Calculated properties

We ran DFT-r2SCAN on Bi2CuSbS5 (Cmc21) and found that its bulk modulus B_0 is 34 GPa.
When In5SnSb3Te (P1) is calculated with r²SCAN+rVV10, the bulk modulus B_0 is 43 GPa.
We ran PET-OMat-S (machine-learned potential) on AgInTe2 (R3m) and found that its bulk modulus B_0 is 33 GPa. As measured, AgInTe2 (chalcopyrite, I-42d) has a bulk modulus of 29.6 GPa.
We ran r²SCAN+rVV10 on K2YBiTe4 (P2/m) and found that its bulk modulus B_0 is 31 GPa.
We ran DFT-r2SCAN on CaMg11Al (C2/m) and found that its bulk modulus B_0 is 39 GPa.
We ran DFT-r2SCAN on BaSnO2 (P21/c) and found that its bulk modulus B_0 is 52 GPa.
We ran DFT-r2SCAN on Ca5GeSi2 (I4/mcm) and found that its bulk modulus B_0 is 43 GPa.
When InNb3O9 (P21) is calculated with DFT-r2SCAN, the bulk modulus B_0 is 92 GPa.
We ran r²SCAN+rVV10 on C13H13AgN4O3S (P-1) and found that its bulk modulus B_0 is 18 GPa.
We ran r²SCAN+rVV10 on La8GeP5 (I-4) and found that its bulk modulus B_0 is 69 GPa.
When FeNi12Si3 (P4/mmm) is calculated with DFT-r2SCAN, the bulk modulus B_0 is 232 GPa.
We ran DFT-r2SCAN on MnFeAs (P-62m) and found that its bulk modulus B_0 is 85 GPa.
We ran DFT-r2SCAN on Ti5NiSb3 (P63/mcm) and found that its bulk modulus B_0 is 129 GPa.
We ran PET-OMAD-S (machine-learned potential) on Sn2PbP2Se6 (P-3) and found that its bulk modulus B_0 is 37 GPa.
When ScCuAu4Al2 (R-3m) is calculated with DFT-r2SCAN, the bulk modulus B_0 is 114 GPa.
We ran DFT-r2SCAN on Sr4Rh3C5 (C2/m) and found that its bulk modulus B_0 is 77 GPa.
We ran DFT-r2SCAN on Ca2AlOsO6 (P21/c) and found that its bulk modulus B_0 is 196 GPa.
We ran DFT-r2SCAN on Y2Zn5Ga (Cmcm) and found that its bulk modulus B_0 is 84 GPa.
We ran DFT-r2SCAN on Ni4Fe4PdS8 (F-43m) and found that its bulk modulus B_0 is 82 GPa.
We ran r²SCAN+rVV10 on Na15Ba12WAs16 (P1) and found that its bulk modulus B_0 is 31 GPa.
When Ni3O4 (C2/m) is calculated with r²SCAN+U, the bulk modulus B_0 is 164 GPa.
When Hf2TlC MAX phase is calculated with DFT-r2SCAN, the bulk modulus B_0 is 138 GPa.
When C54-TiSi2 is calculated with DFT-PBEsol, the bulk modulus B_0 is 154 GPa. As measured, it has a bulk modulus of 148.9 GPa (single crystal, Hill average of Nakamura's measured elastic constants).
When Ti2Fe3As2 (R3m) is calculated with DFT-r2SCAN, the bulk modulus B_0 is 206 GPa.